Calculated properties

DFT-HSE06 gives tetragonal Ca2K2SbP (space group #99) a calculated band gap of 2.20 eV. DFT-HSE06 gives Li4ScHf2N5 (space group P21/c) a calculated band gap of 2.47 eV. r²SCAN+rVV10 gives tetragonal Sr-La-Bi compound SrLa2Bi9 (space group #123) a calculated band gap of 0.00 eV. DFT-r2SCAN gives Hf2Zr6Co3Au (space group C222) a calculated band gap of 0.00 eV. r²SCAN+U gives cubic magnesium zinc iron oxide (MgZnFe4O8) (space group #216) a calculated band gap of 1.92 eV. DFT-HSE06 predicts that monoclinic cesium barium iodide (Cs2BaI4) (space group #12) has a calculated band gap of 4.26 eV. vdW-DF3-opt2 gives tetragonal Nb-Ni compound Nb2Ni (space group #140) a calculated band gap of 0.00 eV. DFT-HSE06 predicts that monoclinic rubidium barium uranium telluride (Rb3Ba2UTe6) (space group #12) has a calculated band gap of 1.41 eV. DFT-HSE06 predicts that ReTeS (space group F-43m) has a calculated band gap of 0.57 eV. DFT-PBEsol predicts that tetragonal hafnium iron platinum silicide (HfFePtSi2) (space group #119) has a calculated band gap of 0.00 eV. DFT-HSE06 gives Hf2Ni4ZnGa (space group P-3m1) (+1.6% uniaxial strain along [1-100]) a calculated band gap of 0.00 eV. DFT-r2SCAN predicts that monoclinic indium chromium selenide (InCr5Se8) (space group #8) has a calculated band gap of 0.43 eV. DFT-HSE06 predicts that trigonal scandium oxide (Sc6O) (space group #162) (-3.6% equibiaxial strain in (0001)) has a calculated band gap of 0.00 eV. DFT-HSE06 gives orthorhombic copper tin oxide (Cu2SnO3) (space group #44) a calculated band gap of 0.00 eV. DFT-HSE06 predicts that BaIrGe (space group P4/nmm) (-3% biaxial strain in the (001) plane) has a calculated band gap of 0.00 eV. DFT-HSE06 predicts that Fr2TlInCl6 (space group Fm-3m) has a calculated band gap of 3.61 eV. DFT-r2SCAN predicts that orthorhombic strontium zirconium nitride (Sr7ZrN6) (space group #60) has a calculated band gap of 1.48 eV. DFT-HSE06 predicts that orthorhombic SnSrOTe (space group #57) has a calculated band gap of 1.77 eV. G0W0 with spin-orbit coupling gives wurtzite indium(III) arsenide a calculated band gap of 0.30 eV. As measured, InAs (wurtzite, P63mc) has a band gap of 0.44 eV (nanostructure, 300 K, polarized photocurrent spectroscopy). DFT-HSE06 predicts that orthorhombic NaLaC2O6 (space group #26) has a calculated band gap of 5.74 eV. DFT-r2SCAN predicts that tetragonal Ni-Rh-Ga compound Ni12RhGa3 (space group #123) has a calculated band gap of 0.00 eV. DFT-r2SCAN predicts that tetragonal manganese copper tin sulfide (Mn2CuSnS4) (space group #121) (lattice parameters set to Mn2AgSnS4 values) has a calculated band gap of 0.00 eV. r²SCAN+rVV10 gives Cs4Ru2OCl10 (space group Pbca) a calculated band gap of 0.84 eV. DFT-HSE06 gives trigonal Ni-Au-Sn compound Ni2AuSn2 (space group #156) a calculated band gap of 0.00 eV.